compound, space group, case, theory, remark, volume per atom [Å³ per atom], experiment
Nb3CuRbCl9, P-1, -, r²SCAN, -, 23.3, volume 22.86 Å³/atom (diffraction)
Al10Ru2NbTaTi2, I4/mmm, -, HISS, -, 15.1, -
W3GaC2, P63/mmc, -, HISS, -, 12.1, -
Sr3Nb2MoO9, P-3m1, -, r²SCAN+U, -, 13.2, -
LaAgOS, P4/nmm, -, r²SCAN, -, 18.8, volume 18.74 Å³/atom (diffraction)
PtNi2CoSc4, R-3m, -, r²SCAN, -, 16.2, -
Co4WTa5, P4/mmm, -, GGA-PBEsol, -, 14.4, -
Sc3P2S, P-3m1, -, r²SCAN, -, 18.5, -
C16H8N2, P-1, -, rVV10, -, 10.1, "volume 10.38 Å³/atom (103 K, diffraction)"
SnCdCu2TeSe3, Cm, -, HSEsol, -, 25.2, -
La2Au3ZnGa4, P-4m2, -, r²SCAN, -, 20.5, -
TaAsP, P2/c, -, r²SCAN, -, 17.0, -
Ca5Au5Zn2, C2/m, -, r²SCAN, -, 23.7, -
NiCa2, C2/m, -, r²SCAN+rVV10, -, 27.4, -
RuV2Ta, F-43m, -, r²SCAN+rVV10, -, 14.3, -
AgLa2F8, C2/m, -, GGA-PBEsol, -, 16.7, -
trigonal Se, P3_121, -2% (10-10) biaxial strain, rev-vdW-DF2, -, 24.9, unstrained Se (P3221): volume 27.10 Å³/atom (diffraction)
Hf6Sc8N9, R3m, -, r²SCAN, -, 13.9, -
SnIn2MgN4, I-42m, -, r²SCAN, -, 14.8, -
defect chalcopyrite Ga2HgTe4, -, -, r²SCAN, -, 32.7, -
Ba2NiHg, R3m, -, vdW-DF3-opt2, -, 37.2, -
SnGeS4, P222_1, "superlattice, 2/2 stacking", GGA-PBEsol, -, 25.4, -
Zn4Au3MgLa2, P-4m2, -, r²SCAN, -, 20.9, -
Pb3S2Se, Cmcm, -, SevenNet-l3i5 (machine-learned potential), doubtful: it relaxed to a cell whose proportions differ from the given one's by over 8%, 33.6, -